formula  space group  system  theory  remark  enthalpy of formation [eV/atom]  experiment
Ba3Pu2O7  I4/mmm  -  r2SCAN  -  -3.22  -
Zr2Cu2GeSiSb2  P-4m2  -  PET-OMat-S (machine-learned potential)  -  -0.41  -
Y3Sc3CuTe2  P-62m  -  r2SCAN  -  -0.76  -
orthorhombic distrontium silicide  -  -  HSE06  -  -0.40  formation enthalpy -119.1 kJ/mol (powder, 298 K, Knudsen effusion mass spectrometry and weight loss)
zircon-type cerium(IV) orthosilicate  -  -  HSEsol  -  -3.28  formation enthalpy -1972 kJ/mol (powder, 298 K, oxide melt solution calorimetry)
RhSn  P213  -  PBEsol  -  -0.49  -
YInN2  I41/amd  -  r2SCAN  -  -0.98  -
VSb4  C2/c  -  r2SCAN  doubtful: it relaxed to a cell whose proportions differ from the given one's by over 8%  -0.04  -
Nb2V5W2  P-1  -  r2SCAN  -  0.01  -
BaMgPtAl  R3m  -  r2SCAN  -  -0.64  -
B2S2O9  C2  -  rVV10  -  -1.67  -
Cu2GaAsSe4  I-42m  -  r2SCAN  -  -0.26  -
Ca8AuGa2  C2/m  -  r2SCAN  -  -0.39  -
Na2HCl  P4/mmm  -  MS0  -  -1.08  -
Fr2LiPuI6  Fm-3m  -  r2SCAN+rVV10  -  -1.57  -
RbNaOsO4  I-4  -  MACE-MPA-0 (machine-learned potential)  -  -1.50  -
Pt3In  Cmmm  -  r2SCAN+SOC  -  -0.31  -
Ca2HgGe  Fm-3m  -  HSE06  -  -0.60  -
TmAgTe2  P-421m  -  r2SCAN+rVV10  -  -1.05  -
Ba2La3Sn4  P21/c  -  r2SCAN  -  -0.90  -
CaPd3Cu8  P3m1  -  r2SCAN  -  -0.12  -
C12H12N2O8S  P-1  -  r2SCAN+rVV10  -  -0.52  -
BiInSb2Se6  Cm  2D sheet, 1L  LDA  doubtful: it includes the strain energy of another functional's geometry  -0.27  -
ZrNiCuAl  F-43m  -  r2SCAN  -  -0.52  -